Calculations on a neutral In vacancy (site 6 of 6) in In6P2As3Sb [P1] (24-atom cell, from the pure elements) with r2SCAN+D3(BJ) yield an E_f of 3.69 eV.

Calculations on SmCuSn [P6₃/mmc] with r2SCAN meta-GGA yield an interband imaginary permittivity ε″ at 3 eV of 9.9 and an interband imaginary permittivity ε″ at 5 eV of 11.

With r2SCAN+D3(BJ), we obtain for Ga₂TeS [R3m] (-3% uniaxial deformation along [11̄00], cell otherwise fixed) a strain energy per atom of 7.292 meV/atom and a stress along the uniaxial loading direction (positive for tension) of -2.964 GPa.

With r2SCAN+rVV10 with HSE06 band edges, we obtain for a lead substitutional on bismuth (Pb_Bi) in BiSbTe₃ [R3m] (at the defect's most favorable μ limit) a defect formation energy of the 0 charge state for E_F at the valence band edge of 0.32 eV and a defect formation energy of the -1 charge state for E_F at the valence band edge of 0.32 eV.

With r2SCAN meta-GGA, we obtain for RuZn₂Ga [P2₁/m] a ħω_p of 3.94 eV, a root-mean-square Fermi velocity of 5.72 ×10⁵ m/s, a resistivity–mean free path product (ρλ) of 18.9 ×10⁻¹⁶ Ω m², a minimum plasma frequency of 2.64 eV, a maximum Drude plasma frequency of 5.22 eV and a ρλ along the most favorable axis of 11.5 ×10⁻¹⁶ Ω m².

Calculations on C₁₅H₁₈BrNO₄S [P2₁] with r2SCAN+rVV10 yield a hull distance of 194 meV/atom, an E_coh of 4.73 eV/atom and a density ρ of 1.62 g cm⁻³.

Calculations on LiB₅O₇(OH)₂ [P2₁/c] with r2SCAN meta-GGA yield a lithium electric field gradient (V_zz) of -0.021 ×10²¹ V/m², a lithium electric field gradient (EFG) asymmetry parameter of 0.82, a size of the Li NMR quadrupolar coupling C_Q of 0.020 MHz and a highest Li NQR frequency of 0.011 MHz.

With r2SCAN meta-GGA, we obtain for ZrPdCuAl [F4̄3m] an interband imaginary permittivity ε″ at 3 eV of 9.6 and an interband imaginary permittivity ε″ at 5 eV of 13.

Calculations on interstitial calcium (Caᵢ) diffusion in aluminum nitride (AlN) (doubly positive) with HSE06 hybrid DFT yield a ΔE_m for migration in the (0 0 1) plane of 0.74 eV.

Calculations on Hg₄CdSe₂Te₃ [Imm2] ((010) in-plane biaxial strain of +1%, no out-of-plane cell relaxation) with PET-OMat-S (machine-learned potential) yield a lowest optical-branch frequency at the BZ center (negative for an imaginary mode) of 22.04 cm-1.

With r2SCAN with the coupling to phonons, we obtain for LaNiGa₂ [C2/m] an electronic heat capacity coefficient γ_el (r2SCAN functional) of 11.81 mJ/(mol K²).

Calculations on Sc₂MnPdC [P4/mmm] with r2SCAN meta-GGA yield a CIELAB lightness L* of 68, a redness (a*) of 3, a b* (CIELAB color) of 1 and a CIELAB chroma of 3.

With r2SCAN meta-GGA, we obtain for thiospinel CuV₂S₄ a copper electric field gradient (V_zz) of 0.00 ×10²¹ V/m², a vanadium electric field gradient (V_zz) of -1.85 ×10²¹ V/m², a vanadium electric field gradient (EFG) asymmetry parameter of 0.00, a size of the V NMR quadrupolar coupling C_Q of 2.32 MHz, a highest V NQR frequency of 0.498 MHz and a sulfur electric field gradient (V_zz) of 0.34 ×10²¹ V/m².

With HSE06 hybrid DFT, we obtain for CsNbCl6 [R-3m] a volume per atom of 34.3 Å³ per atom.

With r2SCAN meta-GGA, we obtain for Ba₄LuSbO₈ [Cmmm] a hull distance of 0.0 meV/atom, an E_coh of 5.61 eV/atom, a density ρ of 6.88 g cm⁻³ and a formation energy with SOC of -2.914 eV/atom.

Calculations on Nb₃SiN [Cmcm] with r2SCAN meta-GGA yield a Nb 4d orbital occupancy per atom of 4.1, a centre of gravity of the occupied Nb 4d states with respect to the Fermi energy of -3.06 eV, a Si 3p orbital occupancy per atom of 2.8, a centre of gravity of the occupied Si 3p states with respect to the Fermi energy of -3.87 eV, a N 2p orbital occupancy per atom of 4.0 and a centre of gravity of the occupied N 2p states with respect to the Fermi energy of -6.02 eV.

With r2SCAN meta-GGA, we obtain for La₄Ga₂O₉ [P2₁/c] a bulk elastic modulus of 116 GPa.

Calculations on CsK2SbS4 [I-42m] with r2SCAN+rVV10 yield a sulfur electric field gradient (V_zz) of 19.4 ×10²¹ V/m², a sulfur electric field gradient (EFG) asymmetry parameter of 0.10, a size of the S NMR quadrupolar coupling C_Q of 32.5 MHz and a highest S NQR frequency of 16.3 MHz.

Calculations on the complex formed by a silver substitutional on zinc and a nitrogen substitutional on oxygen (Ag_Zn–N_O) in zinc oxide (ZnO) with HSE06 hybrid DFT yield a transition level ε(+3/+2) measured from the VBM of 0.27 eV, a transition level ε(+3/+2) measured down from the CBM of 2.26 eV, a transition level ε(+2/0) measured from the VBM of 0.95 eV, a transition level ε(+2/0) measured down from the CBM of 1.58 eV, a transition level ε(0/−1) measured from the VBM of 1.27 eV and a transition level ε(0/−1) measured down from the CBM of 1.26 eV.

Calculations on bismuth dioxide (BiO₂) [C2/c] with DD-r2SCANH with spin-orbit coupling yield a computed band-gap energy of 2.83 eV. Experiment gives BiO2 (C2/c) an optical gap of 2.0 eV (at an unstated temperature).

With r2SCAN meta-GGA, we obtain for the complex formed by a nitrogen substitutional on oxygen and a niobium substitutional on zirconium (N_O–Nb_Zr) in baddeleyite (zirconia) an E(d = 3.88 Å) − E(nearest pair) for q = 0 (lowest found) of 0.41 eV, an E(d = 4.05 Å) − E(nearest pair) for q = 0 (lowest found) of 0.43 eV, an E(d = 4.27 Å) − E(nearest pair) for q = 0 (lowest found) of 0.43 eV, an E(d = 4.4 Å) − E(nearest pair) for q = 0 (lowest found) of 0.45 eV, an E(d = 4.47 Å) − E(nearest pair) for q = 0 (lowest found) of 0.42 eV and an E(d = 4.52 Å) − E(nearest pair) for q = 0 (lowest found) of 0.35 eV.

With r2SCAN meta-GGA, we obtain for MgSc2SnO6 [R3] (at 600 K) a median mean free path of heat-carrying phonons of 35 nm, a median group velocity v_g of the heat carriers of 4.0 km s⁻¹ and a median relaxation time of heat-carrying phonons of 6.4 ps.

Calculations on a-Si-H-B (16 at.% H and 11 at.% B, balance Si, density 2.262 g/cm³) with r2SCAN with HSE06's shift (remark: a learned potential made the glass; this method failed a lab check: refractive index) yield a refractive index at 633 nm of 3.815.

Calculations on In₅GaAs₃PSb₂ [P1] (+2.4% (010) biaxial strain) with DFT (PBEsol) yield a strain energy per atom of 6.948 meV/atom and an average in-plane stress (σ_xx + σ_yy)/2 (tensile > 0) of 1.611 GPa.

With r2SCAN+D3(BJ), we obtain for B19 WIr (uniaxial strain ε = -1.2% along [001]) a volume per atom of 14.6 Å³ per atom. Experiment gives unstrained WIr (Pmma) a volume of 14.78 Å³/atom (diffraction).

With a learned potential, we obtain for amorphous Ge36Si14Te50 a density ρ of 4.871 g cm⁻³, a number density of 31.248 atoms/nm³ and an average coordination number Z of 3.045.

With r2SCAN with HSE06 band edges, we obtain for Zn on Ag's site in AgZnPO4 [P21] (site 2a at 0.04 0 -0.0, in equilibrium with the phases into which the crystal would decompose) (remark: further charges may be stable) a defect formation energy of the +1 charge state for E_F at the valence band edge of -1.00 eV and a defect formation energy of the -1 charge state for E_F at the valence band edge of 6.36 eV.

Calculations on In₅GaAl₂N₂P₆ [Cm] with r2SCAN meta-GGA yield a lattice constant a of 25.63 angstrom, a unit-cell parameter b of 3.894 angstrom, a c of 6.764 angstrom, a density ρ of 4.503 g cm⁻³, an average nearest-neighbor distance of 2.292 angstrom and a β (conventional cell) of 95.11 deg.

Calculations on 1T-platinum disulfide with HSE06 hybrid DFT yield a computed smallest valence-to-conduction band separation at the same k-point of 1.62 eV and a computed SOC-corrected band gap of 1.30 eV. When it is measured, the band gap is 0.95 eV.

Calculations on a lithium substitutional on zinc (Li_Zn) in α-zinc sulfate (at the defect's most favorable μ limit) with r2SCAN with HSE06 band edges (remark: further charges may be stable; By its imaginary polar vibration the perfect crystal would distort at 0 K, and these numbers are for the undistorted form) yield a defect formation energy of the 0 charge state for E_F at the valence band edge of 1.02 eV and a defect formation energy of the -1 charge state for E_F at the valence band edge of 2.44 eV.

With r2SCAN meta-GGA, we obtain for gadolinium molybdate (Gd₂Mo₃O₁₂) [P2₁3] a volume per atom of 22.8 Å³ per atom. In the lab, Gd2Mo3O12 (C2/c) shows a volume of 13.74 Å³/atom (300 K, diffraction).

With HSE06 hybrid DFT, we obtain for the (010) surface of Pd₅Te [C2/m] (4.0-Å-thick slab) (remark: doubtful) an electronic density of states near the Fermi level (within about 0.2 eV) of 0.490 states/eV per atom.